Simulation summary

AgZrNO (P4/mmm, no. 123) (2.5 GPa) was studied in HSE06 hybrid DFT, where its theoretical band-gap energy equals 0.00 eV. Within TASK, Au3Hg2In3Se8 (P-4) (on the lattice of Ag3Hg2In3Se8) is found to have a theoretical band-gap energy of 0.00 eV. Within HSE06 hybrid DFT, intermetallic ZrCoNiAl (F-43m, no. 216) is found to have a theoretical band-gap energy of 0.00 eV. DyH3 (P-3c1) was studied in r2SCAN meta-GGA (remark: 4f levels left out), where its theoretical band-gap energy equals 0.00 eV. Within rVV10, KAg2SbS4 (I-42m, no. 121) is found to have a theoretical band-gap energy of 0.00 eV. copper platinum fluoride (CuPtF6) (R-3, no. 148) (-2% [0001] uniaxial strain) was studied in PBEsol+DMFT, where its theoretical band-gap energy equals 2.61 eV. intermetallic Ca3Pt7Al2 (R-3m, no. 166) was studied in r2SCAN meta-GGA, where its theoretical band-gap energy equals 0.00 eV. niobium copper boride (Nb5CuB3) (Pmmn, no. 59) was studied in r2SCAN meta-GGA, where its theoretical band-gap energy equals 0.00 eV. intermetallic CaCoSn2 (P4/nmm, no. 129) (6 GPa) was studied in WC, where its theoretical band-gap energy equals 0.00 eV. ZrGeTe4 (Cmc2_1, no. 36) (using the r2SCAN-rVV10 relaxed structure) was studied in HSE06 hybrid DFT, where its theoretical band-gap energy equals 0.74 eV. As measured, ZrGeTe4 (Cmc21) has a band gap of 0.5 eV (photoresponse onset). Within evGW0@PBEsol, lithium aluminum hydride (Li2AlH5) (P4/mmm, no. 123) is found to have a theoretical band-gap energy of 3.55 eV. La2AgAs (Cmcm) was studied in r²SCAN+rVV10, where its theoretical band-gap energy equals 0.00 eV.